For astatine (At), the first ionisation energy is 9.32 eV. Tables give the first ionisation energy of bismuth (Bi) as 7.29 eV. The first ionisation energy of europium (Eu) is 5.67 eV. The first ionisation energy of the lanthanum (La) atom is 5.58 eV. The first ionisation energy of sulfur (S) is 10.36 eV. For uranium (U), the first ionisation energy is 6.19 eV. The first ionisation energy of the bromine (Br) atom is 11.81 eV. Platinum (Pt)'s first ionisation energy is 8.96 eV. The element manganese (Mn) has a first ionisation energy of 7.43 eV. Germanium (Ge)'s first ionisation energy is 7.90 eV.